Simulation summary

[r2SCAN+rVV10] Mo(110)/Cu3NbSe4(100) junction (remark: this method failed a lab check: work of separation): work of separation W_sep = 1.99 J/m²
[DFT (r2SCAN)] In4N3P (space group Cm), +2.4% biaxial strain in the (001) plane, other dimensions held: strain-induced change in total energy = 14.59 meV atom⁻¹, average of the two in-plane principal stresses (tension taken as positive) = 5.448 GPa
[r2SCAN + SOC] Al(OH)2Br·2H2O (space group C2/c), electrons: peak τ-scaled power factor σS²/τ at 300 K = 2.8 ×10¹⁰ W/(m K² s), peak τ-scaled power factor σS²/τ at 600 K = 7.6 ×10¹⁰ W/(m K² s), peak τ-scaled power factor σS²/τ at 900 K = 14 ×10¹⁰ W/(m K² s)
[r2SCAN with HSE06 band edges] PbTi3O7 (space group P2_1/m, monoclinic), O vacancy (VO), Wyckoff position 2e at (0.83, 0.25, 0.94) (remark: further charges may be stable): transition level (2+/0) above Ev = 2.55 eV, transition level (2+/0) below Ec = 0.77 eV
[DFT (r2SCAN)] Zr5W (space group Cm, monoclinic): Zr 4d electron count per atom (filled states) = 3.1, normalized first moment of the occupied Zr 4d projected density of states about EF = -1.45 eV, W 5d electron count per atom (filled states) = 5.1, normalized first moment of the occupied W 5d projected density of states about EF = -1.57 eV
[DFT (r2SCAN)] SrCaNi4 (space group F-43m): E_form = 0.00 eV atom⁻¹
[DFT (r2SCAN)] Na3Rh2VS6 (space group C2/m, monoclinic): me* (⊥ ab) = 2.2 m0, electron m* (∥ b) = 4.0 m0, electron effective mass along a = 4.5 m0
[DFT (r2SCAN)] Na2BiCrSe4 (space group P2/m, monoclinic): unsigned on-site spin magnetic moment (Cr, w/ SOC) = 3.03 μB
[DFT (r2SCAN)] magnesium aluminate (MgAl2O4) (space group Cmcm, orthorhombic): E_form = -3.16 eV atom⁻¹; vs experiment: MgAl2O4 (spinel, Fd-3m): formation enthalpy -2299.9 kJ/mol
[DFT (r2SCAN)] Na6FeH8 (space group Fm-3m, cubic): electron density-of-states effective mass = 1.6 m0, electron effective density of states (Nc) at 300 K = 5.2e+19 cm⁻³, energy separation to the next conduction band = 2.06 eV, mh = 20 m0, density-of-states mass md* for holes = 32 m0, effective density of states at the valence band edge at 300 K = 4.6e+21 cm⁻³
[WC] Mg3Y (space group Pm-3m, cubic): density of electronic states g(E) within roughly 0.2 eV on either side of the Fermi level = 0.900 states/eV per atom, Fermi velocity averaged over the Fermi surface = 4.377 10⁵ m/s
[SevenNet-l3i5 (machine-learned potential)] Ti2CuAg3 (space group P-6m2, hexagonal), (11-20) biaxial strain, ε∥ = +1.5%, ε⊥ = 0: minimum optical phonon frequency ω_min at the Γ point (imaginary modes negative) = -39.69 1/cm
[DFT (r2SCAN)] Mg3PdGa3Si2 (space group P-62m): (ρλ)_max (worst transport axis) = 25.5 ×10⁻¹⁶ Ω m²
[DFT (r2SCAN)] CaRh3Si2 (space group Imma, orthorhombic): elastic stiffness constant C44 = 93.9 GPa, elastic stiffness constant C55 = 82.8 GPa, elastic stiffness constant C66 = 78.4 GPa
[r2SCAN+rVV10] C2H6ClNO4S2 (space group P2_1/c, monoclinic): distance to the convex hull = 374 meV atom⁻¹, crystal binding energy relative to isolated atoms = 3.80 eV atom⁻¹, theoretical density = 1.94 g cm⁻³
[r2SCAN+rVV10 shifted to the HSE06 gap] Sn2SeS3 (space group Cm, monoclinic): long-wavelength index of refraction = 2.75, high-frequency dielectric constant ε∞ = 7.56, n at 589 nm = 3.05, Δn(λ → ∞) = 0.116, birefringence at a wavelength of 589 nm = 0.082, direct absorption onset at α = 1 μm⁻¹ = 2.28 eV
[DFT (r2SCAN)] Li7Nb8O24 (space group P1, triclinic) (remark: the magnetic order is undecided): maximum magnetic moment on an individual atom = 0.72 μB, magnetisation μ0M = 0.03 T, magnetic energy difference ΔE = E_other − EFM (lowest-energy other order) = 0.0 meV per magnetic atom
[DFT (r2SCAN)] V2Te2O9 (space group Fdd2, orthorhombic): V 3d electron count per atom (filled states) = 2.9, occupied V 3d band centre relative to the VBM = -3.30 eV, Te 5s electron count per atom (filled states) = 1.4, occupied Te 5s band centre relative to the VBM = -7.71 eV, Te 5p electron count per atom (filled states) = 1.8, occupied Te 5p band centre relative to the VBM = -4.12 eV
[DFT-PBEsol] delafossite CuInO2 (space group R-3m), -1% uniaxial strain along [1-100]: average lateral strain = 0.262 %
[r2SCAN+rVV10] Na2ZnGe2Se6 (space group I4/mcm, tetragonal), at a temperature of 300 K: median speed of heat-carrying phonons along the highest-κ direction = 2.1 km s⁻¹, median lifetime of heat-carrying phonons along the direction of highest thermal conductivity = 5.0 ps
[hybrid DFT (HSE06)] pirquitasite (silver zinc tin sulfide) (space group I-4, tetragonal), pressure: 4 GPa: a = 5.737 Å, lattice parameter c = 10.66 Å, theoretical density = 4.998 g cm⁻³, mean NN distance = 2.370 Å, shortest center-to-vertex distance in the Sn coordination polyhedron = 2.383 Å, longest Sn–neighbour distance in the first coordination sphere = 2.383 Å; vs experiment: Ag2ZnSnS4 (pirquitasite, I-4) at ambient pressure: density 4.822 g/cm³ (calculated from X-ray cell, X-ray diffraction); Ag2ZnSnS4 (I-4) at ambient pressure: a = 5.813, c = 10.779 Å (295 K, joint neutron and X-ray powder Rietveld refinement)
[DFT (r2SCAN)] NaGdTi2O6 (space group Pmn2_1, orthorhombic): mean atomic volume = 11.1 Å³ per atom
[optB88-vdW] Ca2SnTe3 (space group P-3m1, trigonal): directionally averaged hole effective mass (harmonic mean) = 0.288 m0
[r2SCAN+rVV10] C16H10CdN6S2 (space group P-1, triclinic): root-mean-square displacement of sulfur atoms along a at 298 K = 0.141 Å, square root of the b-axis mean-square displacement of S at 298 K = 0.174 Å, root-mean-square displacement of sulfur along the c axis at 298 K = 0.164 Å